Simulation summary

HSE06 hybrid DFT gives a randomly mixed alloy of Gd<sub>2</sub>Mo<sub>0.5</sub>Ti<sub>1.5</sub>O<sub>7</sub> in No. 88 a calculated band gap of 1.67 eV.

HSE06 hybrid DFT gives AgHgCdInS<sub>4</sub> in No. 82 a calculated band gap of 1.30 eV.

HSE06 hybrid DFT gives GaAl<sub>2</sub>N<sub>2</sub>Sb in No. 119 a calculated band gap of 0.00 eV.

DFT (PBEsol) predicts that VW<sub>4</sub>Ge<sub>2</sub>Si in No. 140 has a calculated band gap of 0.00 eV.

HSE06+D3 gives ZrS<sub>2</sub> (zirconium disulfide) in No. 186 (+2.4% [0001] uniaxial strain) a calculated band gap of 1.96 eV. In the lab, unstrained ZrS2 (phase not stated) shows a band gap of 1.68 eV (indirect).

HSE06 hybrid DFT gives Cm<sub>5</sub>PS<sub>4</sub> in No. 166 a calculated band gap of 0.00 eV.

HSE06 hybrid DFT predicts that Ca<sub>2</sub>MnN<sub>3</sub> in No. 2 has a calculated band gap of 1.69 eV.

r2SCAN+U+rVV10 gives Mn<sub>5</sub>AuCl<sub>12</sub> in No. 12 a calculated band gap of 0.69 eV.

r2SCAN+rVV10 predicts that CsNaAl<sub>2</sub>Br<sub>8</sub> in No. 148 has a calculated band gap of 5.06 eV.

r2SCAN+rVV10 predicts that C<sub>10</sub>H<sub>14</sub>CuN<sub>2</sub>O<sub>6</sub>Se in No. 2 has a calculated band gap of 1.89 eV.

rVV10 gives Ti<sub>2</sub>WNi in No. 123 a calculated band gap of 0.00 eV.

r2SCANh gives Cu<sub>2</sub>BiAlOSe<sub>3</sub> in No. 1 a calculated band gap of 1.18 eV.

HSE06+D3 gives SrOCl in No. 12 a calculated band gap of 4.86 eV.

vdW-DF-C09 gives chalcopyrite zinc tin nitride (remark: doubtful: the gap is so narrow that the bands may be crossed or inverted) a calculated band gap of 0.06 eV.

HSE06+D3(BJ) gives C18Br6 in Fdd2 (at 1.5 GPa) a calculated band gap of 2.04 eV.

HSE06 hybrid DFT gives monoclinic celsian barium aluminosilicate a calculated band gap of 6.65 eV.

GW (G0W0 from HSE06) predicts that SiAs<sub>9</sub> in No. 12 (start: HSE06) has a calculated band gap of 2.56 eV.

MS1 predicts that Ga<sub>4</sub>S<sub>4</sub>SeTe in No. 12 (at 3 gigapascals) has a calculated band gap of 0.00 eV.

HSE06 hybrid DFT gives KPrSiSe<sub>4</sub> in No. 4 (remark: 4f levels left out) a calculated band gap of 2.93 eV.

GW (G0W0 from HSE06) gives LiBa<sub>2</sub>CuSb<sub>2</sub> in No. 187 a calculated band gap of 0.97 eV.

r2SCANh gives Ruddlesden-Popper Sr2SnO4 in I4/mmm (at 6 GPa) a calculated band gap of 4.86 eV. Experimentally, Sr2SnO4 (Cmce) at ambient pressure has an optical gap of 4.6 eV (roughly, at an unstated temperature, by optical absorption).

HSE06 hybrid DFT gives RbTl(BH<sub>4</sub>)<sub>2</sub> in No. 166 a calculated band gap of 5.57 eV.

HSE06 hybrid DFT gives olivine-type NaErGeO<sub>4</sub> (remark: 4f levels left out) a calculated band gap of 5.53 eV.

DFT-LDA gives SnTe (tin telluride) in No. 131 (constrained to the PtTe lattice) a calculated band gap of 0.00 eV. Experimentally, unstrained SnTe (Fm-3m) has a band gap of 0.3 eV (0 K).

HSE06 hybrid DFT gives Ti2NbC in C2/m a calculated band gap of 0.00 eV.

rev-vdW-DF2 predicts that Hf2SnS4Se2 in P3m1 (+1.5% biaxial strain in the (0001) plane, other dimensions held) has a calculated band gap of 0.59 eV.

r2SCAN+rVV10 predicts that Ba<sub>3</sub>MnPaS<sub>6</sub> in No. 167 has a calculated band gap of 0.54 eV.

HSE06 hybrid DFT gives MnRh2Pt6 in C2/m (on the lattice of MnRh2Ni6) a calculated band gap of 0.00 eV.

HSE06 hybrid DFT gives L12 ZnPt3 in Pm-3m (on the lattice of MnPt3) a calculated band gap of 0.00 eV.

HSE06+D3 predicts that Bi<sub>3</sub>AsO<sub>6</sub> in No. 2 has a calculated band gap of 3.39 eV.

evGW0 predicts that hexagonal zinc telluride in No. 186 has a calculated band gap of 2.75 eV. Measurements on ZnTe (P63mc) find a band gap of 2.3 eV (nanostructure, micro-photoluminescence of single nanowires at room temperature).

DFT-LDA gives Hf<sub>2</sub>ZrPt in No. 123 a calculated band gap of 0.00 eV.